DFT results

r2SCAN+U run on Tl2NiIrO6 (space group C2/m) finished: average volume per atom = 12 Å³/atom
r2SCAN+U+rVV10 run on AlTiS3 (space group I41/amd) finished: average volume per atom = 20 Å³/atom
r2SCAN+rVV10 run on Ti4S3SeTe4 (space group P3m1) finished: average volume per atom = 24 Å³/atom
DFT (r2SCAN) run on Ti4Fe3Cu (space group P4/mmm) finished: average volume per atom = 14 Å³/atom
r2SCAN+U run on AgNi3(HPO4)2(PO4) (space group C2/c) finished: average volume per atom = 10 Å³/atom; vs measured: volume = 10.13 Å³/atom (293 K, diffraction)
optB88-vdW run on selenium(VI) oxide (SeO3) (space group P6322) finished: average volume per atom = 10 Å³/atom; vs measured: SeO3 (P-421c): volume = 15.32 Å³/atom (diffraction)
SevenNet-0 (machine-learned potential) run on IrNi3Ge2Si2 (space group Amm2) (remark: doubtful: it relaxed to a cell whose proportions differ from the given one's by over 8%) finished: average volume per atom = 13 Å³/atom
DFT-PBEsol run on NaGeSb (space group R3m) finished: average volume per atom = 27 Å³/atom
DFT (r2SCAN) run on SmNi2Sb2 (space group P4/nmm) finished: average volume per atom = 19 Å³/atom
optB88-vdW run on Na3Ba3Sb2Bi (space group P-62m) finished: average volume per atom = 36 Å³/atom
r2SCAN+U run on Ni(HCO2)2·2H2O (space group P21/c) finished: average volume per atom = 9 Å³/atom
GFN1-xTB (tight binding) run on AlB4P3As2 (space group R3m), P = 3 GPa finished: average volume per atom = 14 Å³/atom
DFT (r2SCAN) run on Cd2PCl2 (space group P21/c) finished: average volume per atom = 24 Å³/atom; vs measured: volume = 23.90 Å³/atom (diffraction)
MACE-MPA-0 (machine-learned potential) run on Al2AsBi (space group I-42d) finished: average volume per atom = 28 Å³/atom
r2SCAN+rVV10 run on Ba2AgBi3 (space group Pmm2) finished: average volume per atom = 37 Å³/atom
r2SCAN+rVV10 run on Cs3NdBi2Te6 (space group C2/m) finished: average volume per atom = 41 Å³/atom
DFT-PBEsol run on CoRu (space group P-3m1) finished: average volume per atom = 12 Å³/atom
DFT (r2SCAN) run on Ag2Zn2O5 (space group P1) finished: average volume per atom = 13 Å³/atom
DFT (r2SCAN) run on B1 beryllium telluride finished: average volume per atom = 19 Å³/atom
r2SCAN+rVV10 run on BaIn2Te4 (space group P4/nbm) finished: average volume per atom = 37 Å³/atom
MACE-MPA-0 (machine-learned potential) run on Cu2As (space group Fm-3m) finished: average volume per atom = 16 Å³/atom; vs measured: Cu2As (P4/nmm): volume = 14.21 Å³/atom (diffraction)
DFT (r2SCAN) run on ScZr2Co3 (space group P-3m1) finished: average volume per atom = 16 Å³/atom
DFT (r2SCAN) run on Be3ZnSe4 (space group P-43m), P = 4 GPa finished: average volume per atom = 18 Å³/atom
DFT (r2SCAN) run on Ba2CuAmO6 (space group I4/mmm) finished: average volume per atom = 14 Å³/atom